First-principles data

Formula, Symmetry, System, Theory, Remark, Result, measured
Ba2CuO2Br, "R-3m, #166", -, HSE06, -, ε_∞ 3.39; refractive index (RI) 1.84; optical birefringence 0.059; reflectivity below the band gap 0.088; electronic polarizability volume 16.3 Å³ per formula unit, -
GeRuSe, "Pmn21, #31", -, r2SCAN, -, stiffness matrix element C11 236 GPa; stiffness matrix element C12 88.6 GPa; stiffness matrix element C13 38.4 GPa; stiffness matrix element C22 271 GPa; stiffness matrix element C23 93.3 GPa; stiffness matrix element C33 316 GPa, -
ZrSeS, "P63mc, #186", -, r2SCAN + spin-orbit coupling, -, valence-band spin-splitting energy 0.00 meV; CB spin splitting 0.00 meV, -
CaAl2O4, P21/m, -, PBEsol, -, lowest optical phonon frequency at Γ (imaginary shown as negative) 151.5 1/cm, -
nickel palladium zinc arsenide (NiPdZn2As2), "P-4m2, #115", +1.5% uniaxial strain along [100], PBEsol, -, "density of states within about 0.2 eV of the Fermi energy 0.337 states/eV per atom; strain energy E_s 0.333 meV atom⁻¹; σ (uniaxial, tension positive) 0.775 GPa", -
AlP/AlAs on AlP(001), -, -, HSE06 + spin-orbit coupling, -, CBO (AlAs relative to AlP) 0.125 eV; VBO (AlP relative to AlAs) -0.709 eV; computed E_g(AlP) 2.25 eV; computed E_g(AlAs) 1.67 eV, -
trigonal SnS2 (0001)/SiO2 (101) (P41212) heterointerface, -, -, r2SCAN+rVV10 with HSE06 band edges, -, VBO (SnS2 relative to SiO2) 2.15 eV; CBO (SnS2 relative to SiO2) -3.13 eV, -
macedonite (lead(II) titanate), -, -, r2SCAN, -, strongest infrared line wavenumber 249 1/cm; band strength A of the most intense IR absorption 3526 km/mol; total infrared absorption intensity 7324 km/mol; highest polar LO phonon frequency 860 1/cm, -
MgSiTeO5, "P-1, #2", -, r2SCAN+rVV10, -, computed minimum direct energy gap 4.46 eV, -
Cs2NaAsBr6, "Fm-3m, #225", "neutral bromine-site vacancy, 30-atom cell, from the pure elements", SOGGA11, doubtful: it includes the strain energy of another functional's geometry, E_form 1.61 eV, -
beryllium strontium arsenide (Be2SrAs2), "P-3m1, #164", -, SOGGA, -, lowest optical phonon frequency at Γ (imaginary shown as negative) 69.23 1/cm, -
AsTeSe2, "P1, #1", -, r2SCAN and r2SCAN+rVV10, signs depend on the cell's orientation, ionic contribution to the Pockels coefficient r11 -2.46 pm/V; ionic contribution to the Pockels coefficient r12 -3.80 pm/V; ionic contribution to the Pockels coefficient r62 -0.40 pm/V; ionic contribution to the Pockels coefficient r53 -3.31 pm/V; ionic contribution to the Pockels coefficient r21 -0.12 pm/V; ionic contribution to the Pockels coefficient r52 -1.60 pm/V, -
Pb3Se2I2, "C2/m, #12", -, r2SCAN shifted to the HSE06 gap + spin-orbit coupling, -, computed excess of the optical onset over the energy gap 0.06 eV; direct optical absorption onset E_onset at 10 μm⁻¹ 1.89 eV; α_direct at λ = 589 nm 18 per μm; theoretical maximum power conversion efficiency of a 0.5 μm thick solar cell from direct absorption 30.6 %, -
cesium terbium sulfide (CsTbS2), "R-3m, #166", electrons, HSE06, -, Seebeck coefficient S at T = 600 K and doping concentration 1e+18 cm⁻³ -600 μV/K; Seebeck coefficient S at T = 600 K and doping concentration 1e+19 cm⁻³ -403 μV/K; Seebeck coefficient S at T = 600 K and doping concentration 1e+20 cm⁻³ -212 μV/K; Seebeck coefficient S at T = 600 K and doping concentration 1e+21 cm⁻³ -69 μV/K, -
Sc2SiSe, "Cmcm, #63", -, r2SCAN, -, stiffness matrix element C11 168 GPa; stiffness matrix element C12 48.1 GPa; stiffness matrix element C13 74.8 GPa; stiffness matrix element C22 170 GPa; stiffness matrix element C23 35.7 GPa; stiffness matrix element C33 182 GPa, -
K2VO2(PO4), P21/c, -, r2SCAN, -, stiffness matrix element C44 16.1 GPa; stiffness matrix element C55 14.4 GPa; stiffness matrix element C66 14.3 GPa; stiffness matrix element C15 -2.9 GPa; stiffness matrix element C25 -0.2 GPa; stiffness matrix element C35 -4.2 GPa, -
Nb-Fe-Ni compound NbFeNi, "Imma, #74", -, r2SCAN, -, shear modulus of elasticity 82.0 GPa; modulus of elasticity 215 GPa; transverse contraction ratio 0.31; density 8.71 g/cm³; bulk modulus B 190 GPa; elastic anisotropy index Aᵁ 0.34, -
scheelite-type lutetium vanadate, "I41/a, #88", -3.6% biaxial strain in the (110) plane, r2SCAN, -, strain energy E_s 22.42 meV atom⁻¹; average in-plane stress (σ_xx + σ_yy)/2 (tensile > 0) -7.700 GPa, -
magnesium zinc tin antimonide (MgZnSn2Sb4), "I-4, #82", at 4.5 GPa, PBEsol, -, lowest optical phonon frequency at Γ (imaginary shown as negative) 12.44 1/cm, -
Ge2Te3, "R-3m, #166", -, r2SCAN+rVV10, -, bulk modulus B 34 GPa, -
HgRhNiIn, F-43m, -, HSE06, without LO-TO splitting, maximum zone-center phonon frequency (no LO-TO splitting) 177 1/cm, -
calcium magnesium silicide (CaMg14Si), "Amm2, #38", -, r2SCAN, -, hyperbolic spectral bandwidth Δ(ħω) 0.00 eV; mean interband ε″ (800–2500 nm) 77, -
silver platinum fluoride (Ag2PtF6), "R-3, #148", +2.25% shear strain between [1-100] and [0001], r2SCAN, -, strain energy E_s 0.232 meV atom⁻¹; τ 0.235 GPa, -
Cs9AuO, Cmmm, (061) surface, r2SCAN, -, γ_surf 0.08 J/m^2, -
Hf-Mn-Ni compound Hf2Mn3Ni, "P63/mmc, #194", -, r2SCAN, -, magnetic moment 1.31 μB per atom, -
lithium gadolinium antimonide (Li3GdSb2), "P-3m1, #164", at 600 K, r2SCAN, -, upper cut-off frequency enclosing 50% of the integrated spectral thermal conductivity κ(ω) for 100 nm grains 52 1/cm; upper cut-off frequency enclosing 90% of the integrated spectral thermal conductivity κ(ω) for 100 nm grains 90 1/cm, -
rubidium indium phosphide (Rb3InP2), "P-1, #2", -, r2SCAN+rVV10, -, stiffness matrix element C45 0.0 GPa; stiffness matrix element C46 -0.5 GPa; stiffness matrix element C56 -1.6 GPa, -
YGa4Al, Pmma, -, r2SCAN, -, worst-axis ρ_0λ 15.6 ×10⁻¹⁶ Ω m², -
copper zinc sulfide (CuZnS2), "R3m, #160", -, r2SCAN, -, 450 nm reflectance 8 %; 550 nm reflectance 3 %; 633 nm reflectance 32 %; 650 nm reflectance 48 %, -
orthorhombic caesium lead bromide, -, -, PBEsol, -, volume 39.0 Å³/atom, "volume 39.66 Å³/atom (293 K, diffraction)"
Ca-Mg-La-Ni compound CaMg3La2Ni4, "C222, #21", -, MACE-MPA-0 (machine-learned potential), -, VRH shear modulus G 22.20 GPa; E_Hill 58.92 GPa; ν_VRH 0.327; longitudinal wave speed c_L in a polycrystal 4.179 km s⁻¹; aggregate shear-wave velocity V_S 2.120 km s⁻¹; Debye temperature from elastic wave velocities 256.3 K, -
Sc-Ti-Al compound ScTiAl, "P63/mmc, #194", -, r2SCAN, -, ΔE_f -0.30 eV/atom, -